First-principles data

## AlSb₃O₃F₆ [R-3]
r2SCAN results
volume: 14.8 Å^3/atom

## Ti₂CGe MAX phase [P6₃/mmc]
r2SCAN results
volume: 13.3 Å^3/atom

## MgBiPo [R-3m]
r2SCAN+rVV10 results
volume: 35.5 Å^3/atom

## Ti₂InC MAX phase, under biaxial strain of +2% in the (0001) plane
PET-OMat-S (machine-learned potential) results
volume: 15.7 Å^3/atom

## CaIn₂P₂ [R-3m]
r2SCAN results
volume: 24.9 Å^3/atom
lab value: CaIn2P2 (P63/mmc): volume 24.39 Å³/atom (90 K, diffraction)

## rock-salt ScAs [Fm-3m]
PBE results
volume: 20.7 Å^3/atom
lab value: volume 20.39 Å³/atom (diffraction)

## BaRhAsF [P4/nmm]
PBE results
volume: 21.0 Å^3/atom

## NiAs-type SnCu [P6₃/mmc]
r2SCAN results
volume: 18.6 Å^3/atom
lab value: volume 19.33 Å³/atom (diffraction)

## LuNiSi₂ [Cmcm]
PBE results
volume: 15.7 Å^3/atom

## Na5Sr4Ta7O24 [R3]
r2SCAN results
volume: 12.7 Å^3/atom

## LiMn₈Ge₃ [Immm]
r2SCAN results
volume: 13.0 Å^3/atom

## Ba2Bi2O2Se3 [C2/m]
r2SCAN+rVV10 results
volume: 26.3 Å^3/atom
lab value: Ba2Bi2O2Se3 (P21/c): volume 26.45 Å³/atom (295 K, diffraction)

## Li₅NBr₂ [Immm]
r2SCAN results
volume: 17.2 Å^3/atom

## SrCaF4 [I41/amd]
PBE results
volume: 15.3 Å^3/atom

## Li₂PdSb [F-43m]
r2SCAN results
volume: 15.9 Å^3/atom

## hcp magnesium [P6₃/mmc]
PBE results
volume: 22.8 Å^3/atom
lab value: volume 23.79 Å³/atom (diffraction)

## B1 titanium carbide, under biaxial strain of -0.8% in the (110) plane
PBEsol results
volume: 9.8 Å^3/atom
lab value: unstrained TiC (Fm-3m): volume 10.13 Å³/atom (diffraction)

## rhombohedral aluminum carbide [R-3m], under biaxial strain of -0.5% in the (0001) plane
PBE results
volume: 11.6 Å^3/atom
lab value: unstrained Al4C3 (R-3m): volume 11.42 Å³/atom (diffraction)

## La₃Th₂ [R-3m]
r2SCAN+rVV10 results
volume: 33.5 Å^3/atom

## Mn₂NiCu₂ [C2/m]
r2SCAN results
volume: 12.2 Å^3/atom

## ordered Hg₀.₅Zn₀.₅S [R3m]
PBE results
volume: 23.4 Å^3/atom

## FeRuF₆ [P321]
r2SCAN+rVV10 results
volume: 11.8 Å^3/atom

## L12 ZrIr₃ [Pm-3m]
PBEsol results
volume: 15.2 Å^3/atom
lab value: volume 15.29 Å³/atom (diffraction)

## ScCuSn [P6₃mc]
PBE results
volume: 19.4 Å^3/atom